Computed values

FeNi6Zn (space group P4/mmm)
functional: r2SCAN
enthalpy of formation: -0.13 eV per atom

Hf5C4S (space group R-3m)
functional: OFR2
remark: doubtful: it includes the strain energy of another functional's geometry
enthalpy of formation: -1.25 eV per atom

Y2PdTe (space group R-3m)
functional: r²SCAN+rVV10
enthalpy of formation: -1.17 eV per atom

LaYCu2Ga2 (space group P-3m1)
functional: r2SCAN
enthalpy of formation: -0.53 eV per atom

Sc3Ni8Ag (space group R3m)
functional: r2SCAN
enthalpy of formation: -0.40 eV per atom

InAlSe2 (space group C2/c)
functional: LDA
remark: doubtful: it includes the strain energy of another functional's geometry
enthalpy of formation: -0.64 eV per atom

Zr3TaZn8 (space group R3m)
functional: r2SCAN
enthalpy of formation: -0.29 eV per atom

AlInPSb (space group Cm)
functional: OFR2
enthalpy of formation: -0.31 eV per atom

GaAl4N2As3 (space group I-4m2)
functional: PBEsol
enthalpy of formation: -0.49 eV per atom

MgHgPb2As4 (space group I-4)
functional: PBEsol
enthalpy of formation: 0.03 eV per atom

La8Sn2Si (space group C2/m)
functional: r2SCAN
enthalpy of formation: -0.52 eV per atom

RuNi3 (space group Pm-3m)
functional: r2SCAN
enthalpy of formation: 0.20 eV per atom

Ti5TaC3 (space group C2/m)
functional: r2SCAN
enthalpy of formation: -0.73 eV per atom

orthorhombic PdS2 (space group Pbca)
functional: rVV10
enthalpy of formation: -0.30 eV per atom
experimental value: formation enthalpy -0.27 eV per atom (at 298 K)

Zn2VO4 (space group C2/m)
functional: optB88-vdW
remark: doubtful: it includes the strain energy of another functional's geometry
enthalpy of formation: -2.00 eV per atom

AgHg2InTe4 (space group I-42m)
functional: LDA
enthalpy of formation: -0.17 eV per atom